hexagonal TaCrAlC [#186] by r2SCAN meta-GGA => magnetic moment 0.00 Bohr magnetons per atom
tetragonal MnPd [#123], +1.5% uniaxial deformation along [001] by DFT (PBEsol) => average volume per atom 14.1 Å³ per atom [experiment: unstrained MnPd (P4/mmm): volume = 14.84 Å³/atom (diffraction)]
triclinic C<sub>15</sub>H<sub>11</sub>Cl<sub>2</sub>N<sub>3</sub>O<sub>2</sub>S [#2] by r²SCAN+rVV10 shifted to the HSE06 gap => zero-frequency electronic refractive index 1.82, clamped-ion dielectric permittivity ε(∞) 3.32, refractive index at a wavelength of 589 nm 1.89, Δn (long-wavelength limit) 0.339, optical anisotropy Δn (589 nm) 0.393, Abbe number 17
tetragonal Nb<sub>2</sub>Si [#140] by r2SCAN meta-GGA => intensity reflection coefficient at 450 nm 55 %, intensity reflection coefficient at 550 nm 54 %, intensity reflection coefficient at 633 nm 56 %, intensity reflection coefficient at 650 nm 56 %
monoclinic Cu<sub>8</sub>Al<sub>4</sub>CrGeO<sub>14</sub> [#8] by r2SCAN meta-GGA => bulk modulus B<sub>0</sub> 174 GPa
tetragonal La<sub>2</sub>RhAl<sub>4</sub>Ge<sub>2</sub> [#139] by r2SCAN meta-GGA => shear modulus of elasticity 54.9 GPa, Young modulus 136 GPa, Poisson's ratio (μ) 0.24, theoretical density 5.61 g cm⁻³, bulk modulus of elasticity 85.7 GPa, universal elastic anisotropy index 0.08
cubic Pt<sub>7</sub>Cu [#225] by DFT-LDA => average volume per atom 14.3 Å³ per atom [experiment: volume = 14.77 Å³/atom (diffraction)]
orthorhombic In<sub>4</sub>Se<sub>3</sub> [#58] by r²SCAN+rVV10 => average volume per atom 27.8 Å³ per atom